Calculated properties

amorphous As28Sb23Se25Te24 by r²SCAN (remark: a learned potential made the glass) => dielectric constant κ (static) 25.902
Ba3TeSe2 [Immm, orthorhombic] by r²SCAN => per-axis u_rms of Se at T = 0 K 4.8 pm, per-axis u_rms of Se at T = 300 K 11.2 pm, per-axis u_rms of Te at T = 0 K 4.1 pm, per-axis u_rms of Te at T = 300 K 10.8 pm, per-axis u_rms of Ba at T = 0 K 4.1 pm, per-axis u_rms of Ba at T = 300 K 10.9 pm
La-Ni-Ir compound LaNi4Ir [Cmmm, orthorhombic] by r²SCAN => D(E_F) 0.80 per eV per atom
Mg-Pt-Ga compound MgPt6Ga8 [R-3, rhombohedral] by r²SCAN => D(E_F) 0.21 per eV per atom
Y-Zn-In compound Y6Zn2In [Immm, orthorhombic] by r²SCAN => volume 27.6 Å³ per atom
Ti-Co-Cu compound Ti2Co3Cu [R-3m, rhombohedral] by PBEsol => magnetic moment 0.18 μB per atom
rubidium potassium lithium phosphide RbKLiP [P63mc, hexagonal] by PET-OMat-S (machine-learned potential) (remark: doubtful: it relaxed to a cell whose proportions differ from the given one's by over 8%) => shear modulus (VRH average) 6.67 GPa, VRH Young's modulus 16.31 GPa, elastic stiffness coefficient c11 31.35 GPa, elastic stiffness coefficient c12 13.65 GPa, elastic stiffness coefficient c13 3.81 GPa, elastic stiffness coefficient c33 7.75 GPa
Ni-In-Sn compound NiInSn [I4/mmm, tetragonal] by MACE-MPA-0 (machine-learned potential) => volume 20.1 Å³ per atom
Mg4STe3 [Cm] by PBEsol => softest optical mode frequency at q = 0 (negative if unstable) 39.34 cm^-1, relative permittivity ε_r (electronic contribution, averaged over directions) 5.396, long-wavelength index of refraction (isotropic average) 2.323
cesium potassium copper phosphide CsK3Cu2P2 [Pm, monoclinic] by r2SCAN+rVV10 => V_zz at the Cs nucleus -8.94 ×10²¹ V/m², EFG asymmetry parameter η at the Cs site 0.33, magnitude of the Cs quadrupole coupling constant 0.741 MHz, highest-frequency Cs NQR line 0.157 MHz, V_zz at the Cu nucleus -10.5 ×10²¹ V/m², EFG asymmetry parameter η at the Cu site 0.01
CeRbS2Cl [P21/m, monoclinic] by r2SCAN+rVV10 => m_h* along a 1.4 m_e, effective mass of holes in the b direction 3.6 m_e
BiZn2O6P [Pnma, orthorhombic] by r²SCAN => P–O nearest-neighbor distance 1.53 Å, Zn–O nearest-neighbor distance 1.98 Å, Bi–O nearest-neighbor distance 2.19 Å
Mg4Se3S [Pmn21], Al on Mg's site, site 2a at 0 0.83 0.48, in the growth that favours it most by r2SCAN+rVV10 with HSE06 band edges (remark: further charges may be stable) => E_form at the VBM (q = +1) -2.35 eV, E_form at the VBM (q = -1) 5.20 eV
Si3Ge3N8 [R-3m, rhombohedral] by r²SCAN => orientationally averaged effective hole mass (harmonic average) 0.807 m_e
Ta-Co-Ni-Al compound TaCoNiAl [F-43m, cubic], zirconium atom occupying a tantalum lattice site, 1/8 substitution by PBEsol => cell length a 5.916 Å, mean dopant-site bond length (CN = 8) 2.641 Å, relative change in volume per atom 0.960 %
copper iron tin sulfide Cu2FeSnS4 [I-42m, tetragonal] by GW (G0W0 from r2SCAN) => calculated E_g 0.62 eV [observed: band gap = 1.5 eV]
hafnium titanium nitride HfTi4N [C2/c, monoclinic] by r²SCAN => Fermi-level DOS including spin-orbit effects 0.60 per eV per atom, cohesive energy including spin-orbit coupling 5.60 eV atom⁻¹
CaTiB2O6 [R-3, rhombohedral], holes by HSE06 with spin–orbit coupling => thermopower S with 1e+18 carriers/cm³ at 600 K 792 μV/K, thermopower S with 1e+19 carriers/cm³ at 600 K 594 μV/K, thermopower S with 1e+20 carriers/cm³ at 600 K 396 μV/K, thermopower S with 1e+21 carriers/cm³ at 600 K 204 μV/K
Nb2V3Ni [P63/mmc] by r²SCAN => bulk resistivity times mean free path along the axis where the product is largest 12.8 ×10⁻¹⁶ Ω m²
LuNiZn4 [P-6m2] by r²SCAN => Lu-5d N(E_F) per eV per Lu atom 1.05, Lu-4f N(E_F) per eV per Lu atom 0.002, Ni-3d N(E_F) per eV per Ni atom 0.59, Zn-3d N(E_F) per eV per Zn atom 0.011
cubic VO by r²SCAN => volume 9.7 Å³ per atom [observed: volume = 8.74 Å³/atom (diffraction)]
A15 AuTa3 [Pm-3n, cubic], iridium atom occupying a gold lattice site, 1/8 substitution by PBEsol => DOS within ~0.4 eV of E_F 1.041 states/eV per atom
SrZnPdF6 [P312] by r²SCAN => effective density of states for holes at T = 300 K 7.8e+20 cm⁻³, VB1–VB2 splitting in the spin channel of the VBM 0.00 eV, absolute VBM↑–VBM↓ separation 0.41 eV
SrRuGe [P4/nmm] by r2SCAN+rVV10 => modulus of elasticity in shear 35.9 GPa, elastic modulus (E) 87.7 GPa, lateral contraction ratio ν 0.22, crystallographic density D_x 6.36 g/cm³, bulk modulus 43.1 GPa, universal anisotropy 2.0
rubidium lithium copper chloride Rb3LiCu2Cl8 [C2/m, monoclinic] by r2SCAN+rVV10 => energy above hull (E_hull) 72 meV/atom, cohesive energy E_c 3.23 eV atom⁻¹, crystallographic density D_x 3.01 g/cm³
AgRuS2O8 [C2/m, monoclinic], (001) surface plane, terminated by half a layer of Ag over O by r²SCAN => Ru magnetic moment (topmost sites, within atomic spheres) 0.61 μB
ZrBaOx glass (Zr:Ba = 86:14) by r2SCAN+rVV10 (remark: a learned potential made the glass) => ε_∞ 4.37, static dielectric constant κ 21.8
Zr-Nb-Bi compound Zr8NbBi2 [C2/m, monoclinic] by r²SCAN => E_form -0.15 eV atom⁻¹
yttrium lanthanum silicide Y2LaSi6 [P6/mmm, hexagonal] by PBEsol => crystallographic density D_x 4.626 g/cm³, mean nearest-neighbour (NN) spacing 2.572 Å, cell length a 7.086 Å, lattice constant c 4.006 Å, mean bond length between the Y site and its 12 nearest neighbours 3.087 Å
thallium copper thorium selenide TlCuThSe3 [Cmcm, orthorhombic], native selenium interstitial, at the allowed chemical potentials that minimize its formation energy by r2SCAN+rVV10 with HSE06 band edges (remark: further charges may be stable) => E_form (E_F at midgap) 1.03 eV
H2Ca2O3 [P-3m1, trigonal] by HSE06 => calculated E_g 5.50 eV
copper(111) on top of N-terminated ε-Fe2N-type ditantalum nitride (0001) by r2SCAN+rVV10 => ideal work of separation 1.98 J/m², work of adhesion (capped at twice the metal surface energy) 1.98 J/m², equilibrium contact angle 86 deg, equilibrium interface separation d_eq 1.56 Å